[r2SCAN+rVV10] NaCl-type ErBi: formation energy = -1.07 eV per atom; vs observed: formation enthalpy = -180 kJ/mol, or -0.9328 eV/atom (powder, 300 K, direct isoperibolic reaction calorimetry)
[r²SCAN] rhombohedral TaMo6 (space group R-3, no. 148): elastic modulus c11 = 418 GPa, elastic modulus c12 = 178 GPa, elastic modulus c13 = 197 GPa, elastic modulus c33 = 388 GPa, elastic modulus c44 = 139 GPa, elastic modulus c14 = -15.1 GPa
[MACE-MPA-0 (machine-learned potential)] orthorhombic BaAg4Se3 (space group Cmcm, no. 63): K0 = 37 GPa
[r2SCAN+rVV10] 1L WSSe (S side down) in contact with Mg (10-10): work of separation without relaxation = 0.563 J m-2, interlayer distance = 2.538 Å, contact work function = 3.718 eV
[SevenNet-l3i5 (machine-learned potential)] rhombohedral RbClF2 (space group R-3m, no. 166) (remark: doubtful: it relaxed to a cell whose proportions differ from the given one's by over 8%): elastic stiffness c44 = 0.68 GPa, Poisson's ratio (Voigt–Reuss–Hill average) = 0.383
[r2SCAN+rVV10 with HSE06 band edges] cubic Zn4Te3Se (space group P-43m, no. 215): p-type Fermi-level pinning energy relative to the valence band maximum = -0.56 eV, n-type pinning energy below the conduction band minimum = 0.19 eV
[r²SCAN] hexagonal Sc5Te3 (space group P63/mcm, no. 193): Vzz(Te) = 2.04 ×10²¹ V/m², electric field gradient asymmetry η at the tellurium nucleus = 0.08
[HSE06] cubic In2O3, Sr_In center, Wyckoff position 8a (0, 0, 0): zero-phonon line (ZPL) for electron capture at q = 0 = 1.96 eV, relaxation energy for electron capture in charge state 0 = 1.06 eV, average phonon energy for electron capture in charge state 0 = 49 meV, lower bound to the Huang-Rhys S factor for electron capture at a centre in charge state 0 = 21.5, classical electron capture barrier for charge state 0 = 0.19 eV, vertical emission energy for radiative electron capture by the 0 state = 0.90 eV
[r2SCAN+rVV10] a-Hf–Si–O (22.7 at.% Hf, 10.7 at.% Si and 66.7 at.% O) (remark: a learned potential made the glass): mass per unit volume = 7.03 g/cc
[r2SCAN+rVV10] AuSb4P5 (space group P1): V/N = 24.7 Å3/atom
[HSE06] tetragonal Ta3Ir2PtAl2Sb (space group I-4m2, no. 119): calculated energy gap = 0.80 eV
[r2SCAN+U] cubic ZnCoFe4O8 (space group F-43m, no. 216): net magnetic moment μ = 1.21 μB per atom; vs observed: Co0.5Zn0.5Fe2O4 (alloy, Fd-3m): saturation moment per atom = 0.8286 μB (nanostructure, 4 K, VSM to 10 T)
[r²SCAN] rhombohedral Mg2Ti2Ir3 (space group R-3m, no. 166): 400–700 nm absorption cross section per volume of a sphere in water in the small-particle limit = 12 μm²/μm³, 700–1350 nm absorption cross section per volume of a sphere in water in the small-particle limit = 5.9 μm²/μm³
[HSE06] rhombohedral Ra3(AsO4)2 (space group R-3m, no. 166): calculated minimum direct energy gap = 6.04 eV, calculated E_gap with SO coupling = 5.74 eV, calculated smallest direct gap including spin–orbit coupling (SOC) = 5.96 eV
[HSE06] orthorhombic Au2SnSeS2 (space group Cmc21, no. 36): calculated energy gap = 2.07 eV
[RPA@r2SCAN] tetragonal TaCo2Cu (space group P4/mmm, no. 123): formation energy = -0.06 eV per atom
[r²SCAN] a-GeTeSe (atomic ratio Ge:Te:Se = 37:14:49) (remark: a learned potential made the glass): static relative permittivity εr = 12.128
[r²SCAN] kuramite Cu3SnS4: ε″ (interband, 0.5 eV) = 20, ε″ (interband, 0.75 eV) = 4.7, ε″ (interband, 1 eV) = 2.2, ε″ (interband, 1.25 eV) = 0.81, ε″ (interband, 1.5 eV) = 0.64, ε″ (interband, 2 eV) = 4.1
[r2SCAN+rVV10] monoclinic Pb6Se5S (space group C2/m, no. 12): V/N = 28.5 Å3/atom
[r2SCAN+rVV10] triclinic SiAsS (space group P-1, no. 2): elastic modulus c45 = 0.1 GPa, elastic modulus c46 = 0.7 GPa, elastic modulus c56 = -1.9 GPa
[PBEsol+SOC] tetragonal YScAu4 (space group P4/mmm, no. 123): Eliashberg coupling constant λ = 0.19, share of the total EPC constant due to the three lowest-frequency phonon branches = 27 %, SC transition temperature (Tc) = 0.00 K, superconducting critical temperature Tc (anisotropic calculation) = 0.00 K, renormalized Sommerfeld coefficient γ0(1 + λep) = 5.9 mJ/(K² mol of formula units), density of states at the Fermi level for both spins = 0.35 per eV per atom
[r²SCAN] YWN3 (space group C2/c): theoretical density = 6.89 g/cc, ΔE vs. competing phases = 16 meV/atom, cohesive energy = 6.49 eV per atom
[r2SCAN+rVV10] Cs2PaBr2Cl4 (space group C2/m): elastic modulus c11 = 31.0 GPa, elastic modulus c12 = 10.7 GPa, elastic modulus c13 = 10.6 GPa, elastic modulus c22 = 34.2 GPa, elastic modulus c23 = 9.3 GPa, elastic modulus c33 = 27.5 GPa
[r²SCAN] SnVO4 (space group I41md), (100) surface: electron work function = 5.37 eV